Calculated properties

cubic boron monoselenide (F$\bar{4}$3m)
functional: rev-vdW-DF2
volume: 15.4 Å³ per atom

hexagonal CoO$_{4}$PbSi (P6$_{3}$)
functional: r²SCAN+U
volume: 14.6 Å³ per atom

tetragonal Co$_{5}$Mn$_{4}$Zn (P4/mmm)
functional: r2SCAN
volume: 11.5 Å³ per atom

trigonal Ca$_{3}$S$_{2}$Te (P$\bar{3}$m1), (0001) plane strained biaxially by -1.5%
functional: PBEsol
volume: 24.6 Å³ per atom

orthorhombic BeIn$_{2}$O$_{4}$ (Pnma)
functional: r2SCAN
volume: 11.3 Å³ per atom

rhombohedral Ge$_{3}$S$_{2}$Se$_{3}$Sn$_{2}$ (R3m), pressurized to 0.5 GPa
functional: HSE06
volume: 23.8 Å³ per atom

monoclinic C$_{2}$H$_{6}$N$_{4}$Se$_{2}$ (P2$_{1}$/c)
functional: rev-vdW-DF2
volume: 11.4 Å³ per atom

rhombohedral Bi$_{4}$Te$_{5}$ (R3m)
functional: r²SCAN+rVV10
volume: 35.2 Å³ per atom

rhombohedral BiMg$_{2}$Pd$_{4}$Sb (R$\bar{3}$m)
functional: r2SCAN
volume: 17.8 Å³ per atom

Mg2Cd2HgTe5 (R3m), at 3 GPa
functional: PBEsol
volume: 31.7 Å³ per atom

zinc-blende gallium nitride, -1.6% axial strain in the [110] direction
functional: Tersoff (force field)
volume: 11.3 Å³ per atom
expt.: unstrained GaN (P63mc): volume = 11.52 Å³/atom (diffraction)

Hf9C4N6 (P-1)
functional: r2SCAN
volume: 12.5 Å³ per atom

TlFeAlF6 (C2)
functional: r²SCAN+U
volume: 16.0 Å³ per atom

monoclinic Fe$_{4}$MgO$_{5}$ (C2/m)
functional: r²SCAN+U
volume: 10.1 Å³ per atom

orthorhombic LiNd$_{2}$RbS$_{4}$ (Cmcm)
functional: r²SCAN+rVV10
volume: 25.7 Å³ per atom

orthorhombic Ga$_{2}$ZnZr$_{2}$ (Fdd2)
functional: r2SCAN
volume: 17.9 Å³ per atom